{"compound": "tetragonal intermetallic CoZnGa", "space_group": "P4/nmm, tetragonal", "method": "r²SCAN", "density [g/cm³]": 8.47, "E_hull (compound itself excluded from the hull) [meV per atom]": 116, "cohesive energy [eV/atom]": 3.04, "total DOS at the Fermi energy [per eV per atom]": 0.39}
{"compound": "Pb2AcUS6", "space_group": "R3", "method": "r2SCAN+rVV10", "DOS effective mass m_d* of the conduction band [m0]": 9.6, "effective density of states in the conduction band at 300 K [per cm³]": 7.5e+20, "separation between the lowest conduction band and the next one of the same spin [eV]": 0.02, "m_dh* [m0]": 15, "VB effective density of states at 300 K [per cm³]": 1.4e+21, "energy separation to the next valence band of the same spin [eV]": 0.11}
{"compound": "orthorhombic PbB5O7F3", "space_group": "Cmc21, orthorhombic", "method": "r²SCAN", "bulk modulus B_0 [GPa]": 38}
{"compound": "Nd2ReC2", "space_group": "Pnma", "method": "r²SCAN", "average Bader volume of Nd [Å3]": 19.7, "average Bader volume of Re [Å3]": 22.1, "average Bader volume of C [Å3]": 15.1}
{"compound": "rhombohedral magnesium molybdenum oxide Mg3MoO6", "space_group": "R3, rhombohedral", "method": "r²SCAN", "band center of the strongest IR absorption [cm^-1]": 492, "band strength A of the most intense IR absorption [km/mol]": 1780, "ΣI_IR [km/mol]": 10061, "maximum polar LO phonon wavenumber [cm^-1]": 811}
{"compound": "TiAl3-type Pd3Ta", "system": "palladium 3d core state, reference: palladium, in space group 225", "method": "r²SCAN", "BE relative to E_F [eV]": 336.62, "XPS binding energy shift [eV]": 1.54, "core-level shift excluding final-state screening [eV]": 0.97, "final-state contribution to the core-level shift [eV]": 0.56}
{"compound": "Sc2Ni21B6", "space_group": "Fm-3m", "method": "r²SCAN", "μ_0M [T]": 0.044, "Fermi-level spin polarization [%]": -13}
{"compound": "WC-type NbN", "observed": "NbN (hexagonal epsilon-NbN, P63/mmc): bulk modulus = 360 GPa (powder, synchrotron XRD in diamond-anvil cell)", "method": "GGA-PBEsol", "bulk modulus B_0 [GPa]": 339}